First-principles data

zinc blende indium antimonide | DFT (LDA) | volume 33.7 Å3/atom; vs lab value: volume = 33.98 Å³/atom (diffraction)
Pt₈Ni₂ZnHg intermetallic in I4/mmm | hybrid DFT (HSE06) | volume 14.9 Å3/atom
RhPd₁₂Cu₃ intermetallic in P4/mmm | DFT (r2SCAN) | volume 14.3 Å3/atom
YPdIn2 in Cmcm | DFT (r2SCAN) | volume 22.0 Å3/atom
Cr₃Rh₇ intermetallic in C2/m | DFT (r2SCAN) | volume 13.6 Å3/atom
La₂Sc₄In₃Ga₃ intermetallic in I4/mmm | SG4 | volume 22.4 Å3/atom
K₄TlLa₃S₈ (potassium thallium lanthanum sulfide) in R3̄m | r2SCAN+rVV10 | volume 27.9 Å3/atom
Co₃IrAl₄ intermetallic in P4/mmm | DFT (r2SCAN) | volume 11.9 Å3/atom
Pb2B2S5 in P41212 | DFT (r2SCAN) | volume 20.5 Å3/atom; vs lab value: volume = 19.92 Å³/atom (diffraction)
Na₂PbSe₂O₈ in R3̄m | DFT (PBEsol) | volume 13.7 Å3/atom
LiCd2InTe4 in I-4 | hybrid DFT (HSE06) | volume 34.1 Å3/atom
indium (In) in I4/mmm | SCAN | volume 26.1 Å3/atom; vs lab value: volume = 26.02 Å³/atom (diffraction)
8H-silicon carbide in P6₃mc, biaxially strained by -0.8% in the (112̄0) plane | DFT (PBEsol) | volume 10.3 Å3/atom; vs lab value: unstrained SiC (8-layer polytype, P63mc): volume = 10.34 Å³/atom (diffraction)
Tl₅Si₂ (thallium silicide) in Cmmm | DFT (r2SCAN) | volume 27.3 Å3/atom
WHCl6 in P-1 | r2SCAN+U+rVV10 | volume 22.8 Å3/atom
LaIrGeP in P4/nmm | DFT (r2SCAN) | volume 20.9 Å3/atom
MgZnSiS₄ in Imma | BEEF-vdW | volume 18.8 Å3/atom
pentaniobium trisilicide (Nb₅Si₃) in I4/mcm | r2SCAN+D3 | volume 15.9 Å3/atom; vs lab value: volume = 16.03 Å³/atom (diffraction)
Ta₂Ge (tantalum germanide) in Pnma | DFT (LDA) | volume 16.2 Å3/atom
LaIr₂Ga₃ intermetallic in Cmcm | DFT (r2SCAN) | volume 18.3 Å3/atom
CaIrZnIn intermetallic in Cmc2₁ | DFT (r2SCAN) | volume 20.6 Å3/atom
Pt₂NiCu₂Al₅ intermetallic in Cm | DFT (r2SCAN) | volume 14.3 Å3/atom
KAg₂SbSe₃S in Cm | DFT (r2SCAN) (remark: doubtful: it relaxed to a cell whose proportions differ from the given one's by over 8%) | volume 28.1 Å3/atom
TaAl intermetallic in Cmmm | DFT (r2SCAN) | volume 16.6 Å3/atom